Computed values

1. Ti3Ge in Cmcm: DFT-r2SCAN energy above the convex hull 47 meV/atom, cohesive energy of the solid 4.94 eV atom⁻¹, D(E$_F$) 0.48 per eV per atom, γ$_{bare}$ 4.48 mJ/(mol K²), crystal density 5.60 g/cm3
2. half-Heusler IrTaGe: DFT-PBEsol lowest optical phonon frequency at Γ (imaginary shown as negative) 181.3 cm^-1, orientation-averaged linear thermal expansion coefficient α$_L$(300 K) 5.280 ppm/K, Grüneisen parameter at 300 K 1.553, C$_P$(T = 300 K) 71.10 J/(mol K), absolute entropy at 298.15 K 96.90 J/(mol K), average high-frequency dielectric constant 18.28
3. Ca11Bi10 in I4/mmm: r2SCAN+rVV10 energy above the convex hull 0.0 meV/atom, cohesive energy of the solid 3.35 eV atom⁻¹, D(E$_F$) 0.26 per eV per atom, γ$_{bare}$ 12.8 mJ/(mol K²), crystal density 6.37 g/cm3, DFT+SOC formation energy -0.963 eV atom⁻¹
4. NiPtMoMn in Pmmm: PBEsol+DMFT linear specific heat coefficient γ 30.388 mJ/(mol K²)
5. AlAuLa$_2$ in P4/mmm: DFT-r2SCAN energy above the convex hull 80 meV/atom, cohesive energy of the solid 4.32 eV atom⁻¹, D(E$_F$) 0.79 per eV per atom, γ$_{bare}$ 7.48 mJ/(mol K²), crystal density 7.62 g/cm3, DFT+SOC formation energy -0.608 eV atom⁻¹
6. W$_5$Ta$_4$Ti in P4/mmm: DFT-r2SCAN energy above the convex hull 55 meV/atom, cohesive energy of the solid 7.68 eV atom⁻¹, D(E$_F$) 0.94 per eV per atom, γ$_{bare}$ 22.2 mJ/(mol K²), crystal density 16.88 g/cm3, DFT+SOC formation energy -0.042 eV atom⁻¹
7. Ga$_3$InSc$_5$ in P6$_3$/mcm: DFT-r2SCAN energy above the convex hull 74 meV/atom, cohesive energy of the solid 4.01 eV atom⁻¹, D(E$_F$) 0.72 per eV per atom, γ$_{bare}$ 15.21 mJ/(mol K²), crystal density 4.96 g/cm3
8. Mn$_3$Ta$_2$Hf in P4/mmm: DFT-r2SCAN energy above the convex hull 65 meV/atom, cohesive energy of the solid 5.40 eV atom⁻¹, D(E$_F$) 0.54 per eV per atom, γ$_{bare}$ 7.56 mJ/(mol K²), crystal density 13.41 g/cm3, DFT+SOC formation energy -0.090 eV atom⁻¹
9. GaAg$_3$Y$_4$ in R$\bar{3}$m: DFT-r2SCAN energy above the convex hull 17 meV/atom, cohesive energy of the solid 3.91 eV atom⁻¹, D(E$_F$) 0.69 per eV per atom, γ$_{bare}$ 12.96 mJ/(mol K²), crystal density 6.58 g/cm3
10. ScHf2AgN in P4/mmm: DFT-r2SCAN energy above the convex hull 98 meV/atom, cohesive energy of the solid 5.74 eV atom⁻¹, D(E$_F$) 0.35 per eV per atom, γ$_{bare}$ 4.10 mJ/(mol K²), crystal density 10.21 g/cm3, DFT+SOC formation energy -0.857 eV atom⁻¹
11. GaN (gallium nitride) in P4$_2$/mnm: DFT-r2SCAN vib. entropy (50 K) 1.4 J/(mol K), vib. entropy (100 K) 7.0 J/(mol K), vib. entropy (200 K) 20.6 J/(mol K), vib. entropy (298 K) 33.0 J/(mol K), vib. entropy (600 K) 61.6 J/(mol K), vib. entropy (1000 K) 85.4 J/(mol K) [observed: GaN (P63mc): standard entropy = 36.5 J/(mol K) (powder, 298 K, heat-capacity calorimetry)]
12. InZnAg$_4$ in P4/mmm: DFT-r2SCAN energy above the convex hull 39 meV/atom, cohesive energy of the solid 2.57 eV atom⁻¹, D(E$_F$) 0.25 per eV per atom, γ$_{bare}$ 3.60 mJ/(mol K²), crystal density 9.63 g/cm3